Task: estimate the HSE06 result for WMo₂Cr in Imm2, No. 44.
Answer: atomic volume 14.5 A^3/atom

Q: What does r2SCAN give for Ba2InSnO6 in Fm-3m?
A: The atomic volume is 14.8 A^3/atom.

Task: estimate the PBEsol result for Fe₅Co₂ in C2/m, No. 12.
Answer: atomic volume 11.0 A^3/atom

Q: What does LDA give for AuSnSb₂ in Cmmm, No. 65?
A: The atomic volume is 24.7 A^3/atom.

Q: What does r2SCAN give for Y₂Co₃Al₉ in Cmcm, No. 63?
A: The atomic volume is 15.5 A^3/atom.
When it is measured, the volume is 15.83 Å³/atom (diffraction).

Task: estimate the r²SCAN+U result for BaFe2IrO6(O2) in C2/m.
Answer: atomic volume 13.0 A^3/atom

Q: What does r2SCAN give for Rh₂SnSi in Pmmn, No. 59?
A: The atomic volume is 16.4 A^3/atom.

Task: estimate the r²SCAN+rVV10 result for Fr₂NaYbCl₆ in Fm3̄m, No. 225.
Answer: atomic volume 30.1 A^3/atom

Q: What does r2SCAN give for Er₅Sc₂Pd₂Sn₂ in Imm2, No. 44 (spin polarisation off)?
A: The atomic volume is 25.3 A^3/atom.

Q: What does HSE06 give for HfTaNi₄Si₄ in Cmmm, No. 65?
A: The atomic volume is 13.0 A^3/atom.

Q: What does PBEsol give for AgGaSi₅ in P4/mmm, No. 123?
A: The atomic volume is 16.4 A^3/atom.

Task: estimate the r2SCAN result for AlTiTaN4 in Pmma.
Answer: atomic volume 10.9 A^3/atom